{"compound": "orthorhombic SrLa5In6", "space_group": "Immm", "method": "DFT (r2SCAN)", "E_f [eV per atom]": -0.62}
{"compound": "MnGe", "space_group": "P6/mmm", "system": "(10-10) surface, 15.9 Å film", "method": "hybrid DFT (HSE06)", "theoretical electronic band gap [eV]": 0.00, "expt.": "bulk MnGe (P213): band gap 0 eV (a metal, no gap)"}
{"compound": "BaHf2N3", "space_group": "Immm", "method": "DFT (r2SCAN)", "average QTAIM charge of Ba [e]": 1.23, "average QTAIM charge of Hf [e]": 2.18, "average QTAIM charge of N [e]": -1.86}
{"compound": "monoclinic zirconium oxide", "system": "pair made of oxygen-site chlorine and the fluorine interstitial", "method": "hybrid DFT (HSE06)", "(2+/0) transition level above the valence band [eV]": 1.47, "(2+/0) transition level below the conduction band [eV]": 3.74, "acceptor ionization energy (0/-) [eV]": 4.98, "(0/-) acceptor level below the conduction band [eV]": 0.23}
{"compound": "La3AmO7", "space_group": "Cmcm", "method": "DFT (r2SCAN)", "effective density of states for holes at T = 300 K [cm^-3]": 8.4e+19, "spacing between the uppermost valence band and the next one of like spin [eV]": 0.01, "absolute VBM↑–VBM↓ separation [eV]": 0.53}
{"compound": "Sc3BS6", "space_group": "Cmc21", "method": "DFT (r2SCAN)", "⟨V_Bader⟩(Sc) [Å^3]": 10.4, "⟨V_Bader⟩(B) [Å^3]": 4.0, "⟨V_Bader⟩(S) [Å^3]": 25.2}
{"compound": "orthorhombic RbAlO2 (rubidium aluminate)", "space_group": "Pbca", "method": "the study of doping limits (r²SCAN, against HSE06's band edges)", "E_CBM − E_pin for n-type doping [eV]": 1.26}
{"compound": "tetragonal MnTiTaO6", "space_group": "P42nm", "method": "r²SCAN+U shifted to the HSE06 gap", "theoretical E_onset − Eg [eV]": 0.09, "direct absorption edge (α = 10 μm⁻¹) [eV]": 3.92, "α at 589 nm (direct transitions only) [per μm]": 0.00, "ideal PCE at 0.5 μm absorber thickness (direct transitions only) [%]": 5.0}
{"compound": "trigonal Ta2MnIr3GaGe2", "space_group": "P3m1", "method": "DFT (r2SCAN)", "net magnetic moment μ [μB per atom]": 0.00}
{"compound": "tetragonal La5Ni2Cu", "space_group": "I4/mcm", "method": "DFT (r2SCAN)", "shortest Ni–Ni bond length [Å]": 2.66, "minimum La–Ni interatomic distance [Å]": 2.92, "minimum La–Cu interatomic distance [Å]": 3.27}
{"compound": "monoclinic PbTi2O6", "space_group": "C2/m", "method": "r²SCAN+rVV10", "modulus of rigidity [GPa]": 67, "E [GPa]": 176}
{"compound": "Ni2Sc2O7", "space_group": "Fd-3m", "method": "r²SCAN+U", "bulk modulus B0 [GPa]": 232}
{"compound": "MgGa2SnAs4", "space_group": "I-42m", "method": "strained cells' levels (r²SCAN, without spin-orbit coupling)", "CBM deformation potential E_def [eV]": 6.0}
{"compound": "perovskite LiNiH3", "method": "DFT (r2SCAN)", "density of states at the Fermi level [per eV per atom]": 0.14}
{"compound": "triclinic AuSb2F12", "space_group": "P-1", "method": "r²SCAN+rVV10", "highest phonon frequency ω_max [cm-1]": 717, "highest Γ-point LO phonon wavenumber [cm-1]": 717, "mean phonon frequency [cm-1]": 295, "Debye temperature from the mean phonon frequency [K]": 566, "largest frequency gap in the phonon band structure [cm-1]": 64, "zero-point energy [meV per atom]": 54.9}
{"compound": "rhombohedral CaCu4P2", "space_group": "R-3m", "method": "DFT (PBEsol)", "elastic modulus C33 [GPa]": 148.9, "elastic modulus C44 [GPa]": 36.16, "VRH Poisson's ratio": 0.346, "longitudinal sound velocity vl (polycrystalline) [km s⁻¹]": 5.092, "aggregate shear-wave velocity VS [km s⁻¹]": 2.468, "elastic Debye temperature θD [K]": 339.9}